When Ba2CaCu2MoO8 (P4/mmm) is calculated with r²SCAN+U, the absolute value of the nuclear quadrupole coupling constant of calcium is 1.04 MHz, the highest pure quadrupole resonance frequency of calcium is 0.222 MHz, the EFG tensor eigenvalue Vzz for Cu is -6.64 ×10²¹ V/m², the (Vxx − Vyy)/Vzz at the Cu site is 0.00, the absolute value of the nuclear quadrupole coupling constant of copper is 35.3 MHz and the highest pure quadrupole resonance frequency of copper is 17.7 MHz.
When TiPd4 (I4/m) (constrained to the TiCu4 lattice) is calculated with PBEsol, the c-axis resistivity scaling figure of merit (ρ0λ) is 11.13 10⁻¹⁶ Ω m².
In the lab, Cu3(PO4)2 (P-1) shows a volume of 10.82 Å³/atom (diffraction). We ran r²SCAN+U on Cu3(PO4)2 (R3) and found that its volume per atom is 12 Å³ per atom.
We ran PBEsol on a (010)-oriented surface of La2C2O (C2/c) (6.4 Å thick film) and found that its specific surface energy is 0.9 J/m2.
When YPaN2Te (I4mm) is calculated with r²SCAN+SOC, the valence-band spin splitting Δv is 0.00 meV, the spin-splitting parameter α of the valence band is 0.13 eV Å and the conduction-band spin splitting Δc is 160 meV.
When N in an interstitial position in 2H-WSe2 is calculated with HSE06, the (+1/0) defect level above the top of the valence band is 0.15 eV, the (+1/0) defect level below the bottom of the conduction band is 1.37 eV, the (0/−1) defect level above the top of the valence band is 0.75 eV and the (0/−1) defect level below the bottom of the conduction band is 0.77 eV.
When a (11-20)-oriented surface of Ti2Sn (P63/mmc) is calculated with r²SCAN+rVV10, the work function is 4.3 eV.
When Ir2Si (Fm-3m) is calculated with r2SCAN, the computed bandgap energy is 0.0 eV.
As measured, unstrained BaO2 (tetragonal, I4/mmm) has a density of 5.43 g/cm³. We ran PBEsol on BaO2 (Cmcm) ([010] axis strained uniaxially by -3.6%) and found that its c-axis lattice parameter is 5.161 Å, its ρ is 4.788 g cm⁻³, its average distance from each atom to its closest neighbor is 1.850 Å, its distance from oxygen to the closest atom in its first coordination shell is 1.474 Å and its longest O–X distance (X = first-shell neighbor) is 1.474 Å.
We ran r2SCAN on Hf2SeS2 (Immm) and found that its incompressibility is 87 GPa.
When Ca3GaSn12 (P4/mmm) is calculated with r2SCAN, the worst-axis ρ0λ is 22.5 ×10⁻¹⁶ Ω m².
When electrons in La2MgTiO6 (P21/c) is calculated with HSE06+SOC, the S (600 K, doping 1e+18 cm⁻³) is -776 μV K⁻¹, the S (600 K, doping 1e+19 cm⁻³) is -578 μV K⁻¹, the S (600 K, doping 1e+20 cm⁻³) is -382 μV K⁻¹ and the S (600 K, doping 1e+21 cm⁻³) is -199 μV K⁻¹.
When amorphous ZnSiSnWOx (Zn:Si:Sn:W = 47:21:17:15) is calculated with r²SCAN+rVV10 (remark: a learned potential made the glass), the specific heat capacity in the harmonic approximation at 500 K is 0.522 J/g·K and the specific heat capacity in the harmonic approximation at 600 K is 0.543 J/g·K.
We ran r2SCAN on a randomly mixed alloy of Zn0.125Mg0.875TiO3 (R-3) and found that its ΔH_mix is -0.4 meV per atom, its enthalpic interaction parameter is -0.017 eV per shared site, its ρ is 4.06 g cm⁻³ and its relative volume deviation from Vegard's law is 0.0 %.
When In4BP5 (I-4m2) is calculated with GFN1-xTB (tight binding), the min. optical phonon freq. at Γ (imag. as negative) is 31.11 1/cm.
When TiVB3 (Cmcm) is calculated with r2SCAN, the density of states at the Fermi energy is 0.15 per eV per atom.
We ran PBEsol on ordered MgZn0.5Cd0.5PtO4 (Imm2) ([010] axis strained uniaxially by +1%) (remark: doubtful) and found that its ε(0) is 10.
We ran r²SCAN+rVV10 with HSE06 band edges on F on Se's site in Bi2Se2S (Pnma) (site 4c at 0.22 0.25 0.3, in the growth that favours it most) and found that its E_form at the VBM (q = +1) is -0.56 eV, its E_form at the VBM (q = 0) is 0.97 eV and its E_form at the VBM (q = -1) is 2.79 eV.
We ran r²SCAN+SOC on a neutral Au-site vacancy (site 4 of 4) in Au8Cu3 (C2/m) (33 atoms/cell) and found that its electronic density of states near the Fermi level (within about 0.4 eV) is 0.298 states/eV per atom.
We ran HSE06 on MnP3 (Pnma) and found that its computed bandgap energy is 0.0 eV.
When ZnAs2O4 (P42/mbc) (T = 600 K) is calculated with r2SCAN, the Λ_median of heat-carrying phonons is 7.0 nm, the v_median of heat-carrying phonons is 2.4 km/s and the median lifetime of heat-carrying phonons is 2.9 ps.
We ran r2SCAN on Co7Ir (Fm-3m) and found that its CIELAB lightness L* is 84 and its a* (CIELAB colour) is -2.
When Ra2Cu2VF12 (P-1) is calculated with r²SCAN+U, the volume per atom is 14 Å³ per atom.
When BaCu2GeS4 (P3121) is calculated with r2SCAN, the barium phonon band centre is 93 1/cm, the copper phonon band centre is 105 1/cm, the germanium phonon band centre is 206 1/cm and the sulfur phonon band centre is 249 1/cm.